Task: estimate the HSE06 hybrid DFT result for O6SnSr2Zr (P2_1/c).
Answer: theoretical least direct gap 6.00 eV

Q: What does HSE06+D3 give for rock-salt CdO?
A: The theoretical least direct gap is 2.47 eV, the density is 8.43 g/cm³ and the energy above competing phases is -321 meV/atom.
In experiments on it, the smallest direct gap is 2.29 eV (polycrystal, optical, degenerate n-type, annealed at 1000 C, Burstein shifted, photocurrent spectroscopy) and the density is 8150 kg/m³, or 8.15 g/cm³ (cubic, 298 K).

Q: What does HSE06 hybrid DFT give for CsGaSe3 (P21/c)?
A: The theoretical least direct gap is 2.80 eV.
Experiment gives it a band gap of 2.17 eV (monoclinic, one-dimensional chains with diselenide units, powder, UV/vis diffuse reflectance).

Q: What does HSE06 hybrid DFT give for AsCaK (P6_3/mmc)?
A: The theoretical least direct gap is 1.51 eV.

Task: estimate the HSE06 hybrid DFT result for Cd2S4Sn (Imma).
Answer: theoretical least direct gap 1.27 eV

Task: estimate the HSE06 hybrid DFT result for AlMn2NaO6 (C2/m).
Answer: theoretical least direct gap 3.65 eV

Task: estimate the r2SCAN+U result for Cs2AgCrCl6 (R-3m).
Answer: theoretical least direct gap 1.94 eV

Task: estimate the DFT (PBE) result for AlCsS2 (I-42d).
Answer: theoretical least direct gap 3.33 eV

Q: What does HSE06 hybrid DFT give for ISbSe (F-43m)?
A: The theoretical least direct gap is 2.07 eV.

Task: estimate the r2SCAN meta-GGA result for AsFe2Se3 (C2/m).
Answer: theoretical least direct gap 0.48 eV

Task: estimate the HSE06 hybrid DFT result for KMgAl2P3 (P42/mmc).
Answer: theoretical least direct gap 1.35 eV

Task: estimate the HSE06 hybrid DFT result for AgBiCl6Cs2 double perovskite.
Answer: theoretical least direct gap 3.84 eV

Task: estimate the HSE06 hybrid DFT result for Na6MgCH4I8 (Pmm2).
Answer: theoretical least direct gap 3.82 eV

Task: estimate the HSE06 hybrid DFT result for GePSbZn (P222_1).
Answer: theoretical least direct gap 1.33 eV and theoretical band gap with spin-orbit coupling 1.19 eV

Task: estimate the HSE06 hybrid DFT result for O6TeW (R-3).
Answer: theoretical least direct gap 3.85 eV

Q: What does HSE06 hybrid DFT give for CdO4Y2 (Fd-3m)?
A: The theoretical least direct gap is 4.11 eV.